DFT results

TeS2 in C2 was studied in evGW0@r²SCAN, where its calculated band gap equals 1.99 eV.
Within HSE06, Ag6BiSb in Pmm2 is found to have a calculated band gap of 0.00 eV.
Within r²SCAN+rVV10, K2Pu2Br7 in Cmmm is found to have a calculated band gap of 0.00 eV.
Within optB88-vdW, TaSn3S5TeSe2 in Pm, monoclinic is found to have a calculated band gap of 0.00 eV.
Within r2SCAN, Mg2Cu2Zn in Immm, orthorhombic is found to have a calculated band gap of 0.00 eV.
Within HSE06, BaCaPBr in R3m, rhombohedral (with the lattice vectors of BaCaPCl) is found to have a calculated band gap of 1.99 eV.
Within HSE06, cubic inverse perovskite Ca3GeO is found to have a calculated band gap of 0.50 eV. In experiments on Ca3GeO (Imma), the optical gap is 0.8 eV (from a Tauc plot for a direct gap, at room temperature, by diffuse reflectance, on a pressed powder).
Hg2BeSeTe2 in Imm2 (at 3 GPa) was studied in HSE06, where its calculated band gap equals 0.72 eV.
Within HSEsol, Ag16PbCd8Si7Se24S8 in Cm, monoclinic is found to have a calculated band gap of 1.10 eV.
Mn3Al2B in P4132, cubic was studied in r2SCAN, where its calculated band gap equals 0.00 eV.
Within HSE06, Ti3Cu4 in I4/mmm (-1% biaxial strain in the (001) plane) is found to have a calculated band gap of 0.00 eV.
LaCuTe2 in P2/m, monoclinic was studied in r²SCAN+rVV10, where its calculated band gap equals 0.71 eV.
Within DD-RSH-CAM with spin-orbit coupling, Sr5Nb4O15 in P-3c1, trigonal is found to have a calculated band gap of 5.50 eV. Experimentally, it has a band gap of 4.04 eV (powder, diffuse reflectance onset).
Within HSE06, Sc2Te3 (scandium(III) telluride) in Fddd, orthorhombic ((100) in-plane biaxial strain of +0.5%) is found to have a calculated band gap of 0.71 eV.
Au2AgSn in Pm, monoclinic (with the lattice vectors of Au2InSn) was studied in HSE06, where its calculated band gap equals 0.00 eV.
Within HSE06, AlSiO2N in Cc, monoclinic is found to have a calculated band gap of 5.66 eV.